First-principles data

Within Stillinger-Weber (force field), zinc-blende ZnSe [F-43m] (-2.4% uniaxial strain along [001]) is found to have a volume of 22.6 Å³/atom. Experiment gives unstrained ZnSe (F-43m) a volume of 22.55 Å³/atom (diffraction).
Within HSE06@PBE, zinc germanium nitride [No. 166] ((0001)-plane biaxial strain: +2.4%) is found to have a calculated band gap of 1.57 eV. As measured, unstrained ZnGeN2 (beta-NaFeO2-type orthorhombic, Pna21) has a band gap of 3.4 eV (powder, UV-vis diffuse reflectance).
Be4TeO7 [F-43m] was studied in hybrid DFT (HSE06), where its formation energy equals -2.24 eV/atom.
wurtzite BP [P63mc] (+1% biaxial strain in the (0001) plane) was studied in hybrid DFT (HSE06), where its calculated band gap equals 1.92 eV. Measurements on unstrained BP (F-43m) find a band gap of 2.1 eV (indirect).
Ir4NiY [No. 187] was studied in DFT (r2SCAN), where its volume equals 16.4 Å³/atom.
A freestanding sheet of antimony trisulfide [No. 166] (thickness 1 layer) was studied in PBE+D3(BJ), where its cleavage energy equals 0.35 J/m2.
CuHo2Sb4 [No. 12] was studied in r2SCAN+rVV10, from the Fermi surface, where its mean plasma frequency equals 4.23 eV.
Within DFT-LDA, tungsten disulfide [No. 194] (+1% strain applied along the [11-20] axis) is found to have a lowest optical phonon at the zone centre (negative if imaginary) of 27.87 cm⁻¹.
Within MACE-MPA-0 (machine-learned potential), HfZrCN [P3m1] is found to have a lowest optical phonon at the zone centre (negative if imaginary) of 152.3 cm⁻¹.
Within DFT (r2SCAN), CoFeP [No. 62] is found to have a density of 7.50 g/cm³, an energy above competing phases of -32 meV/atom, a cohesive energy of 4.69 eV/atom and a states at Fermi level of 0.25 per eV per atom.
Within DFT (r2SCAN), IrYB [No. 109] is found to have a density of 9.89 g/cm³, an energy above competing phases of 72 meV/atom, a cohesive energy of 6.55 eV/atom and a states at Fermi level of 0.58 per eV per atom.
LiTiTe2 [P-3m1] was studied in r2SCAN+rVV10, where its formation energy equals -0.98 eV/atom.
Within PBE+D3(BJ), a sheet of In2Te5 [Cmc21] (2 layers) is found to have a cleavage energy of 0.40 J/m2.
TiMgN2 [No. 166] was studied in TASK, where its calculated excess of the least direct gap over the band gap in TASK equals 1.04 eV.
CsAs4O6I [No. 191] was studied in r2SCAN with spin-orbit coupling, where its valley splitting of the valence edge in r2SCAN equals 0.000 meV.
WNbKO6 [No. 46] was studied in DFT (r2SCAN), where its calculated band gap equals 3.68 eV.